| Compound | Symmetry | System | Theory | Remark | Result | experiment |
|---|---|---|---|---|---|---|
| InZrF5 | C2/c, monoclinic | - | DFT-r2SCAN | - | electron effective mass mn* (density of states) 14 m_e; effective DOS Nc (T = 300 K) 1.3e+21 per cm³; energy distance from the lowest conduction band to the next 0.00 eV; effective mass of holes 1.8 m_e; m*_DOS,h 2.4 m_e; valence band effective density of states Nv at 300 K 9.5e+19 per cm³ | - |
| AgBSe2 | C2/c, monoclinic | - | DFT-r2SCAN | - | mean atomic volume 19.1 Å3/atom | - |
| CdIn4Sb4S | R3m, rhombohedral | - | r2SCAN+rVV10 | - | wavelength of the reflectance dip 450 nm; dip reflectivity R_dip 36 % | - |
| MgAu6Zn5 | Immm, orthorhombic | - | DFT-r2SCAN | - | mean atomic volume 15.9 Å3/atom | - |
| NaCa6TiSi4O16(O2) | P-1, triclinic | - | DFT-r2SCAN | - | distance to the convex hull 42 meV/atom; E_coh 5.99 eV per atom; calculated density 2.99 g cm⁻³ | - |
| Ca3Au9Sn2 | C2/m, monoclinic | Sc_Ca defect (18-fold site), 1 in 6 | DFT-r2SCAN | - | substitution energy 0.26 eV | - |
| Zr5FeRu4 | P4/mmm, tetragonal | - | DFT-r2SCAN | - | mean atomic volume 17.1 Å3/atom | - |
| TaFeP2 | Pnma | - | DFT-r2SCAN | - | Bader volume averaged over Ta sites 12.7 Å³; Bader volume averaged over Fe sites 10.3 Å³; Bader volume averaged over P sites 16.2 Å³ | - |
| Na3MgMn2O6 | P1, triclinic | - | r2SCAN+U | - | electron effective mass mn* (density of states) 4.7 m_e; effective DOS Nc (T = 300 K) 2.5e+20 per cm³; ΔE to next CB (same spin) 0.45 eV; effective mass of holes 15 m_e; m*_DOS,h 11 m_e; valence band effective density of states Nv at 300 K 8.9e+20 per cm³ | - |
| In6MoO12 | R-3, rhombohedral | - | DFT-r2SCAN | - | electronic dielectric permittivity εel (r2SCAN meta-GGA) 5.19 | - |
| FeSi2 | Cmce, orthorhombic | Al_Si defect, site 16g at 0.13 0.04 0.73 | r2SCAN with HSE06 band edges | - | zero-phonon line (ZPL) for electron capture at q = 0 1.35 eV; lattice reorganization energy λ (e⁻ capture, initial q = 0) 0.19 eV; mean phonon energy ħω for electron capture at q = 0 48 meV; lower-bound Huang-Rhys factor for capture of an electron by the defect with charge 0 4.0; classical ΔEb for nonradiative electron capture at charge 0 1.73 eV; luminescence peak if a centre of charge 0 captures an electron radiatively 1.16 eV | - |
| Na2In2GeSe6 | Cc, monoclinic | on the r2SCAN+rVV10 structure | HSE06 with spin-orbit coupling | - | calculated Eg^dir 2.30 eV | optical gap = 2.47 eV (at an unstated temperature) |
| KLaTiO4 | P4/nmm | (001) surface, ending in K over O, from the bulk band edges | DFT-HSE06 | - | surface electron affinity (EA) 0.59 eV | - |
| PtRh5S8 | F-43m | - | DFT-r2SCAN | - | 5d orbital population per Pt atom (occupied states) 8.7; EF-referenced center of mass of the occupied Pt 5d partial DOS -3.50 eV; 4d orbital population per Rh atom (occupied states) 7.9; EF-referenced center of mass of the occupied Rh 4d partial DOS -3.03 eV; 3p orbital population per S atom (occupied states) 4.3; EF-referenced center of mass of the occupied S 3p partial DOS -4.65 eV | - |
| Cu4Al | I4/m, tetragonal | - | DFT-r2SCAN | - | Re(ε) at 633 nm -14; imaginary dielectric function ε2(633 nm) 2.6 | - |
| Cs2LiP | Cmcm, orthorhombic | - | r2SCAN+rVV10 | - | nearest-neighbour bond length d(Li–P) 2.39 Å; nearest-neighbour spacing d(Cs–Cs) 3.69 Å | - |
| AlTe2I | I2_12_12_1, orthorhombic | (010) surface | DFT-r2SCAN | - | surface energy per unit area 0.09 J/m^2 | - |
| MgCoNi2N | P2/m | C substituting for N, 1 in 6 | DFT-HSE06 | doubtful: it includes the strain energy of another functional's geometry | substitution energy 0.85 eV | - |
| Cs2Co2Mo3O12 | P2_12_12_1, orthorhombic | - | r2SCAN+U | - | mh* (∥ b) 22 m_e | - |
| MnFe4 | P-1, triclinic | - | DFT-PBEsol | - | net magnetic moment μ 1.84 Bohr magnetons per atom | - |
| Cs2Ni3Se4 | Fmmm, orthorhombic | - | r2SCAN + SOC | The undoped crystal's own electrons and holes change the coefficient by 10 μV/K or more up to 10¹⁸ per cm³ at 600 K and up to 10¹⁹ at 900 K, and the second set's often at heavier doping and lower temperature too. Those values, of which some even have their sign reversed, hang on the gap, and on giving electrons and holes the same relaxation time. r2SCAN usually makes a gap too narrow. HSE06 gives these bands a gap of 1.93 eV | intrinsic conductivity per unit relaxation time (σ/τ) at T = 600 K 0.0049 ×10¹⁸ per Ω m s; intrinsic conductivity per unit relaxation time (σ/τ) at T = 900 K 0.11 ×10¹⁸ per Ω m s | - |
| SrPt2Zn2 | I4/mmm, tetragonal | - | DFT-r2SCAN | - | bare Drude plasma energy 4.98 eV; lowest bulk plasmon energy 11.25 eV; fraction of incident sunlight absorbed by an opaque specimen 42 %; light transmittance τv of a 10 nm layer 28 %; hyperbolic spectral bandwidth Δ(ħω) 0.00 eV; mean interband ε″ (800–2500 nm) 24 | - |
| ThCr2Si2-type ScCo2Si2 | - | double counting: fixed, bands: pbesol, kelvin: 600 | PBEsol+DMFT at 600 K with a fixed double counting | - | relative DMFT spectral weight of the magnetic ions at the poorer gap edge (taken as 0 for no gap or a gap set by a wide band) 0.00 % | - |
| CaMgAg2 | P4/mmm, tetragonal | - | DFT-r2SCAN | - | magnitude of CQ(Mg) 1.75 MHz; position of the highest-frequency peak in the magnesium NQR spectrum 0.524 MHz; principal EFG component Vzz at the Ag site -0.45 ×10²¹ V/m²; asymmetry parameter of the electric field gradient at Ag 0.00 | - |
| Ir5Ru7 | P3m1 | - | SevenNet-0 (machine-learned potential) | - | lowest zone-center optical phonon frequency (negative if imaginary) 20.78 cm-1 | - |
| Ta4RuRh5 | P-1, triclinic | - | DFT-r2SCAN | - | reflectivity (450 nm) 56 %; reflectivity (550 nm) 57 %; reflectivity (633 nm) 57 %; reflectivity (650 nm) 57 % | - |
| Sr7Zr(BO3)6 | R-3, rhombohedral | v_Zr defect | r2SCAN with HSE06 band edges | - | (4−/3−) defect level above the top of the valence band 2.97 eV; (4−/3−) defect level below the bottom of the conduction band 2.89 eV | - |
| ZnGa2STe2Se | P1, triclinic | -0.8% biaxial strain in the (100) plane | r2SCAN0 | - | calculated bandgap 2.63 eV | - |
| Sr2TiSnO6 | Fm-3m, cubic | - | DFT-r2SCAN | doubtful | reciprocal of the direction-averaged inverse hole effective mass 1.124 m_e | - |
| TiP2S6 | R3, rhombohedral | - | r2SCAN+rVV10 | - | ΔE(VB1–VB2) 0.36 eV | - |
| VGeP | I4mm, tetragonal | - | HSEsol | - | lowest zone-center optical phonon frequency (negative if imaginary) 199.8 cm-1 | - |
| Hf2Ir2Co2InZn | P-4m2, tetragonal | - | DFT-r2SCAN | - | calculated density 13.71 g cm⁻³; mean nearest-neighbour (NN) spacing 2.694 Å; lattice constant a 4.548 Å; c lattice constant 6.087 Å; mean distance d_avg of the 14 nearest atoms from the Zn site 2.910 Å | - |